In experiments on Ga4Bi2O9 (Pbam), the band gap is 2.75 eV (powder). mullite-type Ga$_4$Bi$_2$O$_9$ was studied in HSE06, where its calculated band gap E$_g$ equals 4.24 eV.
Within DD-RSH-CAM, chlorine replacing oxygen in Sr$_3$GeO$_5$ (P4/ncc) (4c site (0.25, 0.25, 0.21)) is found to have an ε(-1/+1) − E$_v$ of 5.57 eV and an E$_c$ − ε(-1/+1) of 0.74 eV.
BaSb$_3$ (C2/m) was studied in r²SCAN+rVV10 (remark: metallic, and in good metals electrons carry most of the heat), where its B/G ratio equals 1.56, its v$_l$ equals 3.16 km/s, its speed of sound (transverse waves) equals 1.86 km/s, its mean sound velocity v$_m$ equals 2.06 km/s, its Debye temperature θ$_D$ equals 188 K and its minimum lattice thermal conductivity equals 0.36 W/m-K.
Lithium replacing calcium in anti-K2NiF4-type Bi$_2$Ca$_4$O (growth environment most conducive to this defect, lattice site 4c (0, 0.5, 0)) was studied in r²SCAN+rVV10 with HSE06 band edges, where its E$_{form}$ (E$_F$ at midgap) equals 0.01 eV.
Within HSE06, Ga$_3$Ni$_3$RuFe$_2$Mn$_3$ (Imm2) is found to have a density of states within about 0.4 eV of the Fermi energy of 0.336 states/eV per atom, a spin polarization ratio near the Fermi energy of -6.29 % and a largest local spin magnetic moment μ$_{spin}$ of 4.026 Bohr magnetons.
When NiTi (Pm-3m) is measured, the C11 is 180 GPa (B2), the C12 is 150 GPa (B2) and the C44 is 40 GPa (B2). B2 NiTi was studied in r2SCAN, where its elastic constant C$_{11}$ equals 203 GPa, its elastic constant C$_{12}$ equals 160 GPa and its elastic constant C$_{44}$ equals 47.2 GPa.
PtMgAs (F$\bar{4}$3m) was studied in r2SCAN, where its Im ε$_{inter}$ at ħω = 3 eV equals 8.9 and its Im ε$_{inter}$ at ħω = 5 eV equals 6.9.
C$_5$H$_4$NI (Fdd2) was studied in r²SCAN+rVV10, where its V$_{zz}$ at the N nucleus equals -8.79 ×10²¹ V/m², its quadrupole asymmetry parameter for nitrogen equals 0.27, its N NQCC (absolute value) equals 4.34 MHz, its highest NQR transition frequency for N equals 3.55 MHz, its V$_{zz}$ at the I nucleus equals 113 ×10²¹ V/m² and its quadrupole asymmetry parameter for iodine equals 0.10.
Valence-band holes in NaAuS$_2$O$_8$ (P2$_1$/c) was studied in r²SCAN + SOC (remark: The holes are so heavy that they may hop rather than move in bands, which the calculation assumes), where its thermoelectric power (TEP) at 300 K with doping of 1e+18 per cubic centimetre equals 712 μV/K, its thermoelectric power (TEP) at 300 K with doping of 1e+19 per cubic centimetre equals 514 μV/K, its thermoelectric power (TEP) at 300 K with doping of 1e+20 per cubic centimetre equals 319 μV/K and its thermoelectric power (TEP) at 300 K with doping of 1e+21 per cubic centimetre equals 140 μV/K.
Within r2SCAN, Pt3InGa2 (P21/m) is found to have a DOS at E$_F$ of 0.24 per eV per atom.
VZn$_2$O$_4$ (Imma) was studied in r²SCAN+U (remark: without LO-TO splitting), where its highest optical phonon frequency at Γ equals 692 1/cm.
Valence-band holes in TiBa$_3$S$_5$ (I4/mcm) was studied in r²SCAN + SOC, where its thermoelectric power (TEP) at 300 K with doping of 1e+18 per cubic centimetre equals 486 μV/K, its thermoelectric power (TEP) at 300 K with doping of 1e+19 per cubic centimetre equals 293 μV/K, its thermoelectric power (TEP) at 300 K with doping of 1e+20 per cubic centimetre equals 140 μV/K and its thermoelectric power (TEP) at 300 K with doping of 1e+21 per cubic centimetre equals 64 μV/K.
ZnMgS$_2$ (P$\bar{4}$m2) (temperature: 300) was studied in r2SCAN, where its largest principal value of the r2SCAN BTE lattice thermal conductivity tensor at 300 K equals 18.83 W/m-K, its directionally averaged lattice thermal conductivity κ$_l$ at 300 K for a monoisotopic composition (Peierls–Boltzmann equation, r2SCAN) equals 18.53 W/m-K, its four-phonon scattering rate of heat-carrying phonons normalized to their total rate at 300 K (Boltzmann equation, r2SCAN functional) equals 9.2 %, its cutoff MFP giving half of the total lattice thermal conductivity at 300 K by the BTE with the r2SCAN meta-GGA equals 98.6 nm, its r2SCAN-BTE κ$_l$ ∥ a at 300 K equals 18.83 W/m-K and its lattice thermal conductivity along the b axis at 300 K (BTE, r2SCAN) equals 18.83 W/m-K.
Within r²SCAN+rVV10, IrLa$_8$As$_3$Te$_4$ (R$\bar{3}$m) is found to have an ω$_p$ of 1.78 eV, a v$_F$,rms of 2.73 ×10⁵ m/s, a ρ$_{0λ}$ product of 49.9 ×10⁻¹⁶ Ω m², a ħω_p,min of 1.74 eV, a largest principal plasma frequency of 1.86 eV and a ρλ product along the best axis of 46.0 ×10⁻¹⁶ Ω m².
The (120) surface plane of SnAg$_2$GeS$_4$ (Pmn2$_1$) (Sn-terminated, with AgS$_2$ and S beneath, from the bulk band edges) was studied in HSE06, where its surface ionization energy equals 5.74 eV.
HgAl2SeTe3 (P1) was studied in HSE06, where its lowest zone-center optical phonon frequency (negative if imaginary) equals 40.10 1/cm.
Within r²SCAN+rVV10 shifted to the HSE06 gap, AlAg$_2$AsSe$_4$ (I$\bar{4}$) is found to have a long-wavelength limit of the optical refractive index n$_∞$ of 2.99, a high-frequency dielectric constant of 8.95, a real refractive index (589 nm) of 3.94, an optical anisotropy Δn in the long-wavelength limit of 0.050, a birefringence Δn at 589 nm of 0.354 and a photon energy hν at the 1 per micron onset of direct absorption of 1.80 eV.
AgNa$_6$F$_{12}$ (R$\bar{3}$) was studied in r2SCAN, where its formation enthalpy equals -2.12 eV atom⁻¹.
Within r²SCAN+rVV10, TiRb$_2$Se$_2$S (P$\bar{1}$) is found to have a formation enthalpy of -1.50 eV atom⁻¹.
Tm on Cu's site in Cu3Ga3Te4Se2 (C2) (site 4c at 0.04 0 0.29, in the growth that favours it most) was studied in r²SCAN+rVV10 with HSE06 band edges (remark: further charges may be stable), where its E$_{form}$ (E$_F$ at midgap) equals 2.78 eV.
Al$_8$CoZn$_3$O$_{16}$ (P$\bar{4}$m2) (T = 600 K) was studied in r²SCAN+U, where its lattice contribution to the thermal conductivity parallel to a equals 12 W/m-K, its lattice thermal conductivity along [010] equals 12 W/m-K and its lattice thermal conductivity along the c axis equals 12 W/m-K.
GaTi$_4$P (P4/mcc) was studied in r2SCAN, where its DOS at E$_F$ equals 0.47 per eV per atom.
Within PET-OMat-S (machine-learned potential), W$_2$Mo$_5$Nb (P$\bar{4}$m2) is found to have a formation enthalpy of 0.07 eV atom⁻¹.
Within r²SCAN+rVV10, Li2LaBiSe4 (P2/m) is found to have an energy above the ground-state hull of 25 meV atom⁻¹, a cohesive energy (E$_{coh}$) of 3.99 eV atom⁻¹, a volumetric mass density of 5.69 g/cm³ and a formation energy with SOC of -1.353 eV atom⁻¹.
Within r2SCAN, Ta$_2$Sc$_2$Ca$_3$BaO$_{12}$ (Pn$\bar{3}$) is found to have a net magnetization of 0.00 μB/atom.
Within HSE06, the selenium vacancy in In$_2$SrSe$_4$ (Fddd) (32h position, fractional coordinates 0.0, 0.09, 0.5) (remark: further charges may be stable) is found to have an ε(0/+2) − E$_v$ of 1.26 eV, an E$_c$ − ε(0/+2) of 1.29 eV, an ε(-1/0) − E$_v$ of 2.51 eV and an E$_c$ − ε(-1/0) of 0.04 eV.
In$_4$AuPdEu$_2$ (Amm2) was studied in r2SCAN, where its net magnetization equals 1.79 μB/atom.
Mg$_2$Na$_2$O$_3$ (P2$_1$/c) was studied in r2SCAN, where its nearest-neighbour Mg–O distance equals 1.93 Å and its nearest-neighbour Na–O distance equals 2.33 Å.
V$_3$S$_2$Te$_4$ (P3m1) was studied in rev-vdW-DF2, where its net magnetization equals 0.23 μB/atom.
Al$_2$HgLi$_8$ (R$\bar{3}$m) was studied in r2SCAN, where its mean Bader charge on lithium atoms equals 0.84 e, its mean Bader charge on mercury atoms equals -2.36 e and its mean Bader charge on aluminum atoms equals -2.18 e.
Within r²SCAN+U+rVV10, VCdBr$_4$ (C2/m) is found to have a density-of-states mass m$_d$* for holes of 10 mₑ, a valence band effective density of states N$_v$ at 300 K of 8.5e+20 per cm³ and a splitting between the top valence band and the next same-spin band of 0.03 eV.
Within PBEsol, Co$_2$MgCa$_2$ (Immm) (in the Ca$_2$MgRh$_2$ lattice) is found to have a lowest zone-center optical phonon frequency (negative if imaginary) of 127.2 1/cm.